Simulation summary

HSE06+SOC gives hexagonal sodium bismuthide (P63/mmc) a S (undoped, τ ∝ 1/DOS, 600 K) of -90 uV/K and a S (undoped, τ ∝ 1/DOS, 900 K) of -74 uV/K.
DFT-r2SCAN gives Sc4NS (C2/m) an electronic density of states at the Fermi level N(EF) of 0.35 per eV per atom.
DFT-PBEsol predicts that Hf4CN (I-4m2) has a wavenumber of the lowest-lying optical phonon at the Brillouin zone centre (negative if imaginary) of 120.4 cm⁻¹, an e-ph resistivity at 300 K (I ∥ ab) of 25.59 uOhm cm, a phonon contribution to the c-axis resistivity at 300 K of 23.79 uOhm cm, an electron-phonon coupling constant λ of 0.325 and an electron mean free path at 300 K of 6.766 nm.
HSE06+D3 predicts that cadmium chromium sulfide thiospinel (remark: D3 may have made this false) has a spin magnetic moment μS on the chromium atom of 2.83 μ_B. Experiment gives it an ordered moment of 3 μB (normal cubic spinel, single crystal, for Cr, 2 K, SQUID magnetometry).
DFT-r2SCAN gives ThCo2Sn2 (P4/nmm) a shear modulus of elasticity of 38.8 GPa, a Young's modulus (Y) of 103 GPa, a Poisson ratio (ν) of 0.33, a density ρ of 9.79 g/cm³, a K of 104 GPa and a universal elastic anisotropy index of 0.17.
PBEsol+D3(BJ) predicts that AgSnSb (F-43m) (+1.5% uniaxial strain along [001]) (remark: doubtful) has a wavenumber of the lowest-lying optical phonon at the Brillouin zone centre (negative if imaginary) of 77.95 cm⁻¹.
DFT-r2SCAN predicts that Li2MgSiO4 (P21/c) (at 600 K) has a 3rd-order/2nd-order force ratio in percent for thermal displacements with classical statistics of 21, a percent of heat-carrying phonon scattering due to four-phonon processes of 10 and a percentage contribution of tunneling to thermal conductivity of 19.
r2SCAN+rVV10 gives C28H32Cl2MnN8O2 (P-1) a mean atomic volume of 9.7 Å³ per atom.
PBEsol+DMFT gives CdI2-type vanadium ditelluride a long-time d-shell moment in the paramagnet (maximum over sites) of 0.953 μ_B, a largest equal-time local magnetic moment of any d shell of 2.121 μ_B and a quasiparticle mass enhancement of 1.917.
DFT-HSE06 predicts that Cr2Ti5O13 (P-1) has a calculated minimum vertical gap between the valence and conduction bands of 2.86 eV.
DFT-r2SCAN gives a Ni2Si/Si (001) Schottky contact, with interfacial Al an interfacial energy of 1.14 J/m^2.
r2SCAN+rVV10 with HSE06 band edges gives the Sb (0001)–scheelite-structured HfGeO4 (112) interface an Ec − EF at the interface of 3.01 eV.
DFT-r2SCAN predicts that Y2Au3Ga5 (P-4m2) has an average imaginary part of the interband relative permittivity (800–2500 nm) of 27.
optB88-vdW gives B2 PdIn a formation enthalpy of -0.46 eV per atom. Experiment gives it a formation enthalpy of -122.8 kJ/mol (powder, 320 K, liquid-tin solution calorimetry).
r2SCAN+SOC gives electrons as charge carriers in Hg2CdTeSe2 (Cmc21) (remark: The undoped crystal's own electrons and holes change the coefficient by 10 μV/K or more up to 10¹⁸ per cm³ at 300 K, up to 10¹⁸ at 600 K and up to 10¹⁹ at 900 K, and the second set's often at heavier doping and lower temperature too. Those values hang on the gap, and on giving electrons and holes the same relaxation time. r2SCAN usually makes a gap too narrow. HSE06 gives these bands a gap of 0.29 eV) a S (900 K, doping 1e+18 cm⁻³) of -83 uV/K and a S (900 K, doping 1e+19 cm⁻³) of -94 uV/K.
DFT-HSE06 predicts that ordered Mg0.5Zn0.5O (R-3m) has a calculated VBM–CBM gap of 4.44 eV. As measured, Mg0.5Zn0.5O (alloy) has a band gap of 4.5 eV (film).
r2SCAN+rVV10 predicts that Ba4TeSeS2 (P2/m) has a Ba RMS displacement per axis at 298 K of 0.105 Å, a Te RMS displacement per axis at 298 K of 0.103 Å, a Se RMS displacement per axis at 298 K of 0.110 Å and a S RMS displacement per axis at 298 K of 0.109 Å.
PET-OMAD-S (machine-learned potential) predicts that LaTi2Si2C (P4/mmm) has a second-order elastic constant C44 of 75.69 GPa, a VRH Poisson's ratio of 0.228, a polycrystalline P-wave velocity of 6.719 km/s, a vt (polycrystal) of 3.987 km/s and a Debye temperature from elastic wave velocities of 516.3 K.
DFT-r2SCAN gives Y4V2Zn3C3 (C2/c) a mean atomic volume of 17.0 Å³ per atom.
DFT-r2SCAN predicts that YNi2Sb (P63/mmc) has a calculated VBM–CBM gap of 0.00 eV.
MACE-MPA-0 (machine-learned potential) gives Ir5Al6 (Immm) a formation enthalpy of -0.91 eV per atom.
DFT-r2SCAN gives CuAg3Zn4 (P4/mmm) an electric field gradient (EFG) Vzz at copper nuclei of 0.95 ×10²¹ V/m², a quadrupole asymmetry parameter for copper of 0.00, a magnitude of the Cu quadrupole coupling constant of 5.06 MHz and a highest zero-field quadrupole resonance frequency of the Cu nuclei of 2.53 MHz.
PET-OMAD-S (machine-learned potential) gives Cd3PtAu2 (P4/mmm) a K0 of 122 GPa.
DFT-r2SCAN predicts that Fe6GaGe (P4/mmm) has a C11 of 201 GPa, a C12 of 137 GPa, a C13 of 141 GPa, a C33 of 204 GPa, a C44 of 115 GPa and a C66 of 113 GPa.
DFT-r2SCAN predicts that a FePd5(151) slab (Cmmm) has a surface energy per unit area of 1.73 J/m^2.
r2SCAN+rVV10 predicts that R-3m TlBiTe2(0001) on F-43m GaAs(111)A, fit 2 has a work of separation (WoS) of 0.284 J/m^2, a minimum interfacial distance of 2.92 Å and an interfacial dipole energy of -0.345 eV.
r2SCAN+rVV10 predicts that P (phosphorus) (Amm2) has a K0 of 25 GPa. When P (A17 orthorhombic, Cmce) is measured, the bulk modulus is 29.8 GPa (300 K, high-pressure powder XRD in diamond anvil cell).
DFT-r2SCAN gives V3Fe4Zn (R-3m) a wavelength of the reflectance dip of 570 nm and a dip reflectance of 49 %.
r2SCAN+rVV10 gives cubic LaZn (100) deposited on cubic NdSe (100) a work of separation (WoS) of 1.46 J/m^2, a minimum interfacial distance of 2.61 Å and a Φ(LaZn) − Φ(NdSe) of 1.48 eV.
r2SCAN+rVV10 gives Ba6S5F (C2/m) an absorption cross section per unit volume of a small sphere in water from 400 to 700 nm of 0.63 μm²/μm³ and an absorption cross section per unit volume of a small sphere in water from 700 to 1350 nm of 13 μm²/μm³.
DFT-PBEsol predicts that SrCa3Po4 (Pm-3m) has a hole effective mass mh* harmonically averaged over directions of 0.214 m₀, a Voigt–Reuss–Hill shear modulus of 20.85 GPa, a VRH Young's modulus of 52.15 GPa, a second-order elastic constant C11 of 81.39 GPa and a second-order elastic constant C12 of 11.56 GPa.
mBEEF gives Au4TiCu (Amm2) (1 + 1 superlattice) a density of states N(E) averaged over approximately EF ± 0.4 eV of 0.560 states/eV per atom, a spin polarization near the Fermi level of 27.22 % and a highest spin moment of any atom of 0.798 μ_B.